HSEsol gives NbSi2 (space group Cmcm) a frequency of the lowest Γ-point optical mode (negative values denote imaginary frequencies) of 111.8 1/cm.

PBEsol predicts that GeO2 (space group Pbca) (on the lattice of TiO2) has a frequency of the lowest Γ-point optical mode (negative values denote imaginary frequencies) of 119.8 1/cm.

PBEsol gives TaNb2W3C3 (space group P3m1) a frequency of the lowest Γ-point optical mode (negative values denote imaginary frequencies) of 59.60 1/cm, an ab-plane electron-phonon resistivity at 300 K of 14.69 micro-ohm cm, a ρph(300 K) along c of 18.22 micro-ohm cm, an electron-phonon mass enhancement parameter λ of 0.361 and a conduction-electron mean free path at 300 K of 8.099 nm.

PBEsol gives PtGe2 (space group Pnnm) (+1.2% uniaxial strain along [001]) a frequency of the lowest Γ-point optical mode (negative values denote imaginary frequencies) of 73.33 1/cm.

SevenNet-0 (machine-learned potential) gives GaZn2Ti3 (space group P4/mmm) a frequency of the lowest Γ-point optical mode (negative values denote imaginary frequencies) of 88.85 1/cm.

PBEsol predicts that AlPd2Y (space group P63/mmc) (at 3 GPa) has a frequency of the lowest Γ-point optical mode (negative values denote imaginary frequencies) of 79.29 1/cm.

PBEsol gives MgZn2Nb (space group P4/mmm) a frequency of the lowest Γ-point optical mode (negative values denote imaginary frequencies) of 135.8 1/cm, an ab-plane electron-phonon resistivity at 300 K of 15.93 micro-ohm cm, a ρph(300 K) along c of 10.48 micro-ohm cm, an electron-phonon mass enhancement parameter λ of 0.181 and a conduction-electron mean free path at 300 K of 11.55 nm.

r²SCAN+rVV10 gives Sn3NbS7Se (space group P3m1) a frequency of the lowest Γ-point optical mode (negative values denote imaginary frequencies) of 18.35 1/cm.

PBEsol predicts that ordered Si0.5Ge0.125Sn0.375 (space group Cm) has a frequency of the lowest Γ-point optical mode (negative values denote imaginary frequencies) of 50.27 1/cm.

PBEsol predicts that CuRh2Ta (space group Pmmm) has a frequency of the lowest Γ-point optical mode (negative values denote imaginary frequencies) of 117.0 1/cm.

HSE06 gives PbSi2Ge3 (space group P3m1) a frequency of the lowest Γ-point optical mode (negative values denote imaginary frequencies) of 26.79 1/cm.

HSE06 predicts that Pd3Se2 (space group R32) (at 2.5 GPa) has a frequency of the lowest Γ-point optical mode (negative values denote imaginary frequencies) of 118.8 1/cm.

r2SCAN predicts that Ba3SSe2 (space group C2/c) has a frequency of the lowest Γ-point optical mode (negative values denote imaginary frequencies) of 64.46 1/cm, a mean κ_lat (T = 300 K) of 4.161 W/m·K and a Tr(κL)/3 at 300 K with zero isotopic mass variance of 4.194 W/m·K.

PBEsol gives Cd5MgSTe5 (space group P3m1) a frequency of the lowest Γ-point optical mode (negative values denote imaginary frequencies) of 18.02 1/cm.

HSE06 gives Pb3Nb5 (space group Cmmm) a frequency of the lowest Γ-point optical mode (negative values denote imaginary frequencies) of 69.25 1/cm.

r2SCAN predicts that gamma-TeO2 (space group P212121) (-2.4% uniaxial strain along [100]) has a frequency of the lowest Γ-point optical mode (negative values denote imaginary frequencies) of 57.85 1/cm, an average ε∞ of 4.663 and a static refractive index n(0) averaged over directions of 2.159. As measured, unstrained TeO2 (P41212) has a refractive index of 2.35. As measured, unstrained TeO2 (alpha, tetragonal paratellurite, P41212) has an electronic permittivity of 5.38 (single crystal, along c, 300 K, FT-IR reflectance).

MACE-MPA-0 (machine-learned potential) gives KCsSe (space group P42/mmc) a frequency of the lowest Γ-point optical mode (negative values denote imaginary frequencies) of 22.94 1/cm.

HSE06 gives CoHfGe2 (space group P4/nmm) (+1.5% biaxial strain in the (110) plane) a frequency of the lowest Γ-point optical mode (negative values denote imaginary frequencies) of 91.49 1/cm.

PBEsol gives ordered Hf0.25Ti0.75O2 (space group C222) a frequency of the lowest Γ-point optical mode (negative values denote imaginary frequencies) of 76.53 1/cm, a mean κ_lat (T = 300 K) of 4.138 W/m·K and a Tr(κL)/3 at 300 K with zero isotopic mass variance of 4.142 W/m·K.

MACE-MPA-0 (machine-learned potential) gives AuMn3Ti2 (space group P63/mmc) a frequency of the lowest Γ-point optical mode (negative values denote imaginary frequencies) of 70.69 1/cm.

PBEsol predicts that InNiY2 (space group P4/mmm) has a frequency of the lowest Γ-point optical mode (negative values denote imaginary frequencies) of 95.85 1/cm, an ab-plane electron-phonon resistivity at 300 K of 26.30 micro-ohm cm, an electron-phonon mass enhancement parameter λ of 0.431 and a conduction-electron mean free path at 300 K of 5.037 nm.

r2SCAN predicts that Al2B4As3Sb3 (space group P3m1) has a frequency of the lowest Γ-point optical mode (negative values denote imaginary frequencies) of 53.04 1/cm.

PBEsol gives ZnCaOS (space group P63mc) a frequency of the lowest Γ-point optical mode (negative values denote imaginary frequencies) of 68.62 1/cm.

r2SCAN predicts that MgHg3ZnTe5 (space group R3m) (at 1.5 GPa) has a frequency of the lowest Γ-point optical mode (negative values denote imaginary frequencies) of 15.19 1/cm.

PBEsol gives weberite-type La3TaO7 (space group Cmcm) a frequency of the lowest Γ-point optical mode (negative values denote imaginary frequencies) of -31.04 1/cm, an average ε∞ of 4.918 and a static refractive index n(0) averaged over directions of 2.218.

HSE06 predicts that AgPd7 (space group Fm-3m) has a frequency of the lowest Γ-point optical mode (negative values denote imaginary frequencies) of 92.98 1/cm.

r²SCAN+D3(BJ) predicts that C12H11Cl3CoN6 (space group P-1) (at 0.5 GPa) has a frequency of the lowest Γ-point optical mode (negative values denote imaginary frequencies) of 20.82 1/cm.

r2SCAN gives TiMoSiGe3 (space group C2) (-0.75% biaxial strain in the (010) plane) a frequency of the lowest Γ-point optical mode (negative values denote imaginary frequencies) of 126.1 1/cm.

r2SCAN gives AlNi2Y2 (space group Immm) a frequency of the lowest Γ-point optical mode (negative values denote imaginary frequencies) of 122.3 1/cm.

r2SCAN gives InHgRbF6 (space group P312) (on the lattice of RbHgScF6) a frequency of the lowest Γ-point optical mode (negative values denote imaginary frequencies) of 34.32 1/cm, an average ε∞ of 2.140, a static refractive index n(0) averaged over directions of 1.463 and an extraordinary minus ordinary refractive index of -0.090.

HSE06 gives Hg2PbMgS4 (space group I-42m) a frequency of the lowest Γ-point optical mode (negative values denote imaginary frequencies) of 23.36 1/cm.

PBEsol gives AlNaAsH (space group P63mc) (at 6 GPa) a frequency of the lowest Γ-point optical mode (negative values denote imaginary frequencies) of 79.45 1/cm, an average ε∞ of 7.016, a static refractive index n(0) averaged over directions of 2.649 and an extraordinary minus ordinary refractive index of -0.437.